DFT results

When Nb on Hf's site in HfS2 in P63/mmc is calculated with HSE, the (+/0) donor level above the valence band is 0.94 eV, the (+/0) donor level below the conduction band is 0.94 eV, the (0/-) acceptor level above the valence band is 1.64 eV and the (0/-) acceptor level below the conduction band is 0.24 eV. When Ag$_{2}$GeP$_{2}$ in I-42d is calculated with r²SCAN, the onset of interband transitions is 1.53 eV, the fraction of incident sunlight absorbed by an opaque specimen is 59 %, the daylight transmission at 10 nm thickness is 26 %, the hyperbolic window width is 0.00 eV and the ⟨ε$_{2}$^inter⟩ (800–2500 nm) is 0.58. Measurements on LiO (P63/mmc) find a volume of 8.47 Å³/atom (diffraction). We ran r²SCAN on hexagonal LiO and found that its V/N is 7.9 Å³/atom. We ran r²SCAN on Fe$_{2}$RhPt$_{8}$ in C2/m and found that its iron site moment is 3.47 μB and its rhodium site moment is 0.74 μB. When Cu$_{3}$Pd$_{3}$S$_{8}$ in R-3m is calculated with r²SCAN, the density of states at the Fermi energy is 0.42 per eV per atom. When the 119Sn Mössbauer effect in PdSnI$_{4}$ in C2/c is calculated with r2SCAN+rVV10, the tin isomer shift referenced to SnO$_{2}$ or CaSnO$_{3}$ is 3.86 mm/s, the QS(Sn) is -0.39 mm/s, the V$_{zz}$ at the Sn nucleus is 4.60 ×10²¹ V/m² and the tin electric field gradient (EFG) asymmetry parameter is 0.42. When PdCu$_{6}$Ge$_{2}$ in Immm is calculated with r²SCAN, the density of states at the Fermi energy is 0.23 per eV per atom. We ran r2SCAN+SOC on Ru$_{3}$Zn in P-6m2 (biaxially strained by +1% in the (10-10) plane) and found that its density of states N(E) averaged over approximately E$_{F}$ ± 0.2 eV is 0.565 states/eV per atom and its average band velocity magnitude at E$_{F}$ is 5.126 10⁵ m/s. We ran r²SCAN on VPd6Sb in P4/mmm and found that its density of states at the Fermi energy is 0.57 per eV per atom. We ran HISS+SOC on Cr3Si-type Ta$_{3}$Pt and found that its density of states N(E) averaged over approximately E$_{F}$ ± 0.2 eV is 0.752 states/eV per atom. When TlGeVBr$_{6}$ in P312 is calculated with r2SCAN + SOC, the spin magnetization is 0.08 T. We ran r²SCAN on Hf$_{4}$Rh$_{5}$Ir in C2/m and found that its Hf 5d projected DOS at the Fermi level (states/eV per Hf atom) is 0.27, its Rh 4d projected DOS at the Fermi level (states/eV per Rh atom) is 0.30 and its Ir 5d projected DOS at the Fermi level (states/eV per Ir atom) is 0.30. When SrPd$_{3}$O$_{4}$ in Pm-3n is calculated with r²SCAN, the shortest Pd–O bond length is 2.07 angstrom and the shortest Sr–O bond length is 2.53 angstrom. We ran r²SCAN on TaPdPtCu in I-4m2 (remark: metallic, and in good metals electrons carry most of the heat) and found that its κ$_{el}$ at 300 K from the Wiedemann–Franz relation is 11 W m-1 K-1, its B/G ratio is 2.89, its longitudinal acoustic velocity is 4.75 km/s, its transverse speed of sound is 2.31 km/s, its Debye sound velocity v$_{D}$ is 2.60 km/s, its Debye temperature (Θ$_{D}$) is 316 K and its amorphous limit of the lattice thermal conductivity is 0.87 W m-1 K-1. We ran HSE06 + SOC on hole transport in Cd$_{4}$Te$_{3}$Se in R3m and found that its Seebeck coefficient at 300 K and a carrier concentration of 1e+18 cm⁻³ is 385 μV/K, its Seebeck coefficient at 300 K and a carrier concentration of 1e+19 cm⁻³ is 197 μV/K, its Seebeck coefficient at 300 K and a carrier concentration of 1e+20 cm⁻³ is 60 μV/K and its Seebeck coefficient at 300 K and a carrier concentration of 1e+21 cm⁻³ is 31 μV/K. We ran r2SCAN+rVV10 on KAuI$_{3}$ in P2$_{1}$/c and found that its elastic modulus c$_{44}$ is 4.5 GPa, its elastic modulus c$_{55}$ is 5.1 GPa, its elastic modulus c$_{66}$ is 12.0 GPa, its elastic modulus c$_{15}$ is 0.2 GPa, its elastic modulus c$_{25}$ is 0.0 GPa and its elastic modulus c$_{35}$ is -0.9 GPa. We ran r2SCAN with HSE06 band edges on Mo on Zr's site in ZrO2 in Pca21 and found that its ZPL position for electron capture by a center of charge +1 is 2.76 eV, its E$_{rel}$ (e⁻ capture at q = +1) is 0.87 eV, its ⟨ħω⟩ (e⁻ capture, initial q = +1) is 76 meV, its Huang–Rhys factor (lower bound) for electron capture in the +1 charge state is 11.5, its classical ΔE$_{b}$ for nonradiative electron capture at charge +1 is 1.02 eV and its peak photon energy emitted if electron capture by the +1 charge state is radiative is 1.89 eV. We ran GGA-PBEsol on K$_{2}$GaYO$_{4}$ in P2/m and found that its Voigt–Reuss–Hill shear modulus is 49.31 GPa, its polycrystalline Young's modulus (Hill) is 126.7 GPa, its Poisson's ratio (Voigt–Reuss–Hill average) is 0.285, its longitudinal acoustic velocity (polycrystalline average) is 6.052 km/s and its polycrystalline transverse sound velocity is 3.320 km/s. When Na$_{3}$(H$_{2}$SO$_{4}$)(HSO$_{4}$)$_{3}$ in P1 is calculated with r²SCAN, the effective mass of electrons is 0.56 m_e. When Ag hopping between interstitial positions in Si$_{2}$N$_{2}$O (orthorhombic, neutral, unpaired electrons: 1) is calculated with RPA+ on r2SCAN's orbitals (remark: The program warned of lost_moment; this method missed its lab check), the migration barrier along [0 0 1] is 0.51 eV. We ran HSE on LiFeF$_{5}$ in C2/c and found that its computed min. direct gap is 3.24 eV. When YMoN3 in Pmc21 is calculated with r²SCAN (remark: without LO-TO splitting), the highest-frequency Γ mode without LO–TO splitting is 927 cm^-1. When orthorhombic TbPdAl is calculated with r²SCAN, the ΔE$_{f}$ is -0.93 eV atom⁻¹. When Nd at the Cu position in CuGa2AsS2 in #119 (under the most favorable growth conditions for the defect) is calculated with r2SCAN with HSE06 band edges (remark: further charges may be stable), the formation energy in the +2 charge state with the Fermi level at the valence band maximum is 1.22 eV, the formation energy in the +1 charge state with the Fermi level at the valence band maximum is 2.34 eV and the formation energy in the 0 charge state with the Fermi level at the valence band maximum is 3.29 eV. When KPb$_{2}$IO$_{6}$ in P2$_{1}$/c is calculated with r²SCAN, the avg. Bader charge (K) is 0.86 e, the avg. Bader charge (Pb) is 1.42 e, the avg. Bader charge (I) is 3.59 e and the avg. Bader charge (O) is -1.21 e. We ran r²SCAN on NaGdO$_{2}$ in I4$_{1}$/amd and found that its root-mean-square displacement of Na along one axis at 298 K is 0.137 angstrom, its root-mean-square displacement of Gd along one axis at 298 K is 0.068 angstrom and its root-mean-square displacement of O along one axis at 298 K is 0.083 angstrom. We ran r2SCANh on post-titanite CaGe$_{2}$O$_{5}$ and found that its computed maximum bandgap in the neighbourhood of the Fermi energy is 4.797 eV and its computed electronic gap between occupied and empty levels is 4.797 eV. We ran r²SCAN on Si(110) covered by SrSi and found that its interfacial energy per unit area (γ$_{int}$) is 0.686 J/m^2. When ZrMnGa in Amm2 is calculated with r²SCAN, the bare plasma frequency ω$_{pl}$ is 1.46 eV, the r.m.s. Fermi speed is 1.44 ×10⁵ m/s, the ρ$_{0λ}$ product is 36.4 ×10⁻¹⁶ Ω m², the min. plasma freq. is 1.23 eV, the maximum Drude plasma frequency is 1.57 eV and the ρλ product along the best axis is 32.2 ×10⁻¹⁶ Ω m². When Ba2Cd2As3 in C2/m (at 300 K) is calculated with r2SCAN+rVV10, the lattice thermal conductivity κ$_{L}$ is 1.8 W m-1 K-1, the isotopically pure lattice thermal conductivity is 1.8 W m-1 K-1, the lattice thermal conductivity κ$_{L}$ for 100 nm grains is 1.2 W m-1 K-1, the lattice heat diffusivity is 1.3 mm²/s, the volumetric specific heat at constant volume is 1.41 MJ/(m³ K) and the mode-heat-capacity-weighted average anharmonic linewidth as a percentage of frequency is 2.4. When Zr$_{3}$GaC$_{2}$ in P6$_{3}$/mmc is calculated with r²SCAN, the elongation of the Wulff shape is 1.15, the flatness of the Wulff polyhedron is 1, the area fraction of the dominant facet family in the Wulff shape is 51 %, the mean surface energy of the equilibrium morphology is 2.04 J/m^2, the 5 nm particle formation energy is -0.657 eV atom⁻¹ and the degree of sphericity of the equilibrium crystal habit is 0.93. We ran r2SCAN+rVV10 on ZrCl in R-3m and found that its density of states at the Fermi energy is 0.23 per eV per atom.